Laboratory data

compound	cell volume (lab-measured) [Å³]
CeIrSb (orthorhombic epsilon-TiNiSi type, Pnma, Z = 4, powder)	267
RbF (Fm-3m, 8 atoms per cell, 298 K)	179
Rb (bcc, Im-3m, 2 atoms per cell)	174
V2Ga5 (tetragonal, P4/mbm, 14 atoms per cell)	214
LaSe (NaCl type (B1), Fm-3m, 8 atoms per cell, powder, synchrotron x-ray diffraction)	223
CoCN2 (P63/mmc, 8 atoms per cell, 293 K, diffraction)	84
Be13U (NaZn13 type, Fm-3c, 112 atoms per cell)	1090
H5C3N2Cl (P21/c, Z = 4, 150 K, diffraction)	440
Pb2NiWO6 (cubic perovskite, Fm-3m, 40 atoms per cell, 298 K, synthesised at high pressure, X-ray powder diffraction)	508
PdS (PdS type, tP16, P42/m, 16 atoms per cell)	273
ZnS (wurtzite, P63mc, Z = 2)	79
C6H13O5NCl2 (P21, Z = 2, 293 K, diffraction)	520
Cd13K (cF112, Fm-3c, Z = 8)	2630
Hg2Co2SF6 (cubic, Fd-3m, 88 atoms per cell)	1260
Bi2Se3 (rhombohedral tetradymite-type, R-3m, hexagonal axes, Z = 3, hexagonal setting)	424
LiC6 (P6/mmm, Z = 1, in situ neutron powder diffraction)	60
CaCu3Fe4O12 (cubic AA'3B4O12-type perovskite, Im-3, Z = 2)	388
InPd3 (I4/mmm, 8 atoms per cell)	126
Er2CuB4O10 (P21/c, Z = 2, diffraction)	304
K2Mo3As4O20 (C2/c, 116 atoms per cell, 293 K, diffraction)	1720
NpSi2Ru2 (I4/mmm, Z = 2, diffraction)	163
TiH8N2F6 (P-3m1, 17 atoms per cell, diffraction)	143
HgI (I4/mmm, 8 atoms per cell)	284
C10H7ClN4 (P-1, 44 atoms per cell, 293 K, diffraction)	469
ZnS (zinc blende, F-43m, 8 atoms per cell, 300 K)	159
TlBi (CsCl type, Pm-3m, Z = 1)	63
NdTaO4 (C2/c, Z = 4, diffraction)	314
KPb2(CO3)2F (P63/mmc, Z = 2)	339
Zn4B6SO12 (I-43m, 46 atoms per cell, 20 K, diffraction)	445
MgFe2O4 (cubic, Fd-3m, Z = 8)	584
La4Mg5Ge6 (Cmc21, Z = 4, 296 K, diffraction)	1470
LiZnP (F-43m, Z = 4)	192